First-principles data

formula, symmetry, system, functional, remark, result, measured
BaBr2·H2O, P21/m, -, r²SCAN, -, density 4.10 g/cm^3; decomposition energy (negative if stable) -7 meV atom⁻¹; atomization energy per atom 3.85 eV/atom, BaBr2(H2O) (Pnma): density = 4.18 g/cm³
Mn2Sc2O7, "Fd-3m, cubic", -, r²SCAN+U, -, shear elastic modulus 132 GPa; elastic modulus 332 GPa, -
Tl2ZrF6, "Fm-3m, cubic", -, r²SCAN+rVV10, -, density 6.37 g/cm^3; atomization energy per atom 4.87 eV/atom, -
MnSbF8, "P-1, triclinic", -, r²SCAN+U+rVV10, -, calculated direct gap E_g^dir 1.96 eV, -
Cs2SCl5, "P4/mmm, tetragonal", -, r²SCAN+rVV10, -, net magnetization 0.00 μB per atom, -
rocksalt SnTe, -, -, vdW-DF-cx, -, density 6.51 g/cm^3; decomposition energy (negative if stable) -59 meV atom⁻¹; density of states at the Fermi level 0.00 per eV per atom, density = 6.48 g/cm³
SrNi, "P63/mmc, hexagonal", -, r²SCAN, -, net magnetization 0.20 μB per atom, -
ZrBrCl, "P-3m1, trigonal", -, an optimally tuned hybrid (PBE-based), -, optimally tuned short-range exact-exchange fraction 7.9 %; Wannier spread Ω of the orbital used for tuning 6.71 Å², -
SrAlSi, P-6m2, -, r²SCAN, -, ρ_ph(300 K) in the ab plane 43.20 uOhm cm; phonon-induced electrical resistivity in the c direction at 300 K 116.8 uOhm cm; electron-phonon coupling constant λ 0.805; electron mean free path at 300 K 3.840 nm, -
(CF4)(ClF3), "Cm, monoclinic", -, rev-vdW-DF2, -, mean atomic volume 15.3 Å^3/atom, -
MgCdSe2, "R-3m, rhombohedral", on the lattice of MgZnSe2, HSE, -, calculated bandgap energy 1.58 eV, -
RbBS8, "C2, monoclinic", -, time-dependent LDA, -, position of the main maximum of −Im(1/ε) in TD-DFT 20.4 eV, -
H-phase Ti2AlC, -, "+1.5% biaxial strain in the (0001) plane, other dimensions held", WC, -, electronic density of states near the Fermi level (within about 0.2 eV) 0.337 states/eV per atom, -
CaCeF6, Fm-3m, -, r²SCAN, -, formation enthalpy -4.03 eV/atom, -
MgH3SCl3, "Pm, monoclinic", -, HSE, -, formation enthalpy -0.92 eV/atom, -
(C2H3N)2(Br2), "C2/m, monoclinic", -, HSE06+D3, -, calculated direct gap E_g^dir 4.12 eV; density 2.06 g/cm^3, -
SrI2, "Fm-3m, cubic", -, GGA-PBEsol, -, mean atomic volume 41.3 Å^3/atom, SrI2 (Pbca): volume = 41.45 Å³/atom (diffraction)
PbTe2, "P-3m1, trigonal", -, "a learned potential, on a structure that the potential relaxed and DFT didn't", -, "V_MLIP (MLIP-relaxed geometry, not DFT-relaxed) 31.85 Å^3/atom; MLFF formation energy E_form of the MLFF-optimised structure without DFT re-optimisation -0.052 eV/atom; MLIP energy above competing phases (MLIP-relaxed structure, no DFT relaxation) 185 meV atom⁻¹", -
Rb2LiAuI6, "I4/mmm, tetragonal", -, r²SCAN+rVV10, -, density 4.77 g/cm^3; decomposition energy (negative if stable) 77 meV atom⁻¹; atomization energy per atom 2.51 eV/atom, -
YSc3B2, "P6/mmm, hexagonal", -, GGA-PBEsol, -, mean atomic volume 18.4 Å^3/atom, -
SrPtAl2Si, I4mm, -, "phonons alone in PBEsol, at 300 K", -, electron MFP at 300 K 9.1 nm, -
ZrI2, R3m, -, "derived from diffusion Monte Carlo on cohesion (with LDA's fixed nodes, against r²SCAN+rVV10)", -, downward DMC correction to the cohesive energy 0.02 eV/atom, -
AgPd3O3, "Pmm2, orthorhombic", -, PBEsol with the coupling to phonons, -, linear specific heat coefficient 14.31 mJ/(mol K²), -
HfGe3O8, "P2/m, monoclinic", on the lattice of HfTi3O8, PBEsol+U, -, harmonic mean of the directional hole effective masses 1.638 mₑ, -
RbBF4, "R3m, rhombohedral", -, r²SCAN, -, static k value 4.4, -
MnCo2 (0001) surface, "P-3m1, trigonal", 11.9 Å film, GGA-PBEsol, doubtful, γ_surf 2.56 J/m², -
HfN, "R-3m, rhombohedral", -, r²SCAN, -, density 13.75 g/cm^3; decomposition energy (negative if stable) 33 meV atom⁻¹; atomization energy per atom 7.46 eV/atom; density of states at the Fermi level 0.31 per eV per atom, "HfN (NaCl type, Fm-3m): density = 13.8 g/cm³ (X-ray density), cohesive energy = 7.99 eV per atom"
CaYTe2, "R-3m, rhombohedral", -, r²SCAN+rVV10, -, mean atomic volume 30.1 Å^3/atom, -
body-centered cubic Nb, -, -, GGA-PBEsol, doubtful, electronic density of states near the Fermi level (within about 0.4 eV) 1.398 states/eV per atom, -
KPtGe, Pnma, -, "r²SCAN, from the optical spectrum", -, ħω_p (Drude) 3.83 eV, -
AlN, "F-43m, cubic", -, GGA-PBE, -, B_0 194 GPa, "AlN (wurtzite, P63mc): bulk modulus = 202 GPa"
ZnWO4, "C2/c, monoclinic", "2D form, 3 layers", rVV10, -, energy of cleavage 0.45 J/m², -